crystal, symmetry, case, measured, method, surface ionization energy [eV]
wolframite-type InVO4, P2/c, "(001) surface, ending in O over O and InV, from the bulk band edges", -, HSE06, 7.65
CaTi2O5 (calcium titanium oxide), "Pbam, no. 55", "(010) face, half a layer of Ti2O2 termination above O, from the bulk band edges", -, HSE06, 8.67
LiPbF3 (lithium lead fluoride), "R3c, no. 161", (11-20) face, -, r²SCAN, 7.45
CdZn4Se2Te3, R3m, "(11-20) surface, 4.2 Å film", -, r²SCAN, 5.81
C6H4O4N2·H2O(10-2) slab, "P-1, no. 2", -, -, r2SCAN+rVV10, 6.56
ordered CdTe0.75S0.25(100) slab, "Pmn21, no. 31", "Cd termination above 2 Te, from the bulk band edges", -, HSE06, 5.85
hexagonal WSi2(10-11) slab, -, "half a layer of Si termination above Si, from the bulk band edges", -, r²SCAN, 4.52
monoclinic CsSnCl3(011) slab, -, "Cl termination above Sn, Cl and Sn, from the bulk band edges", "CsSnCl3 (Pm-3m): surface ionisation energy 6.44 eV (film, UPS aligned with DFT DOS)", r2SCAN+rVV10, 6.22
SrIrTeO6(10-10) slab, "P312, no. 149", "Te termination above 2 O, from the bulk band edges", -, r²SCAN, 5.09
CuInTeS(001) slab, "I212121, no. 24", "half a layer of Te termination above In, from the bulk band edges", -, HSE06, 4.68
As2TeSe2(100) slab, "C2/m, no. 12", "Te termination above As, from the bulk band edges", -, HSE06, 5.14
GaSiO3(10-11) slab, "P-31m, no. 162", -, -, r²SCAN, 7.20
W3MoSe4S4(0001) slab, "P-6m2, no. 187", "S termination above W, S, Se and W, from the bulk band edges", -, r2SCAN+rVV10, 5.23
Ba4SnIr2O12, R-3m, (0001) surface, -, r²SCAN, 4.27
FePS(001) slab, "P21/c, no. 14", "P termination above S, from the bulk band edges", -, HSE06, 5.95
InGa2As2Sb(100) slab, "Imm2, no. 44", 4.2 Å film, -, HSE06, 5.44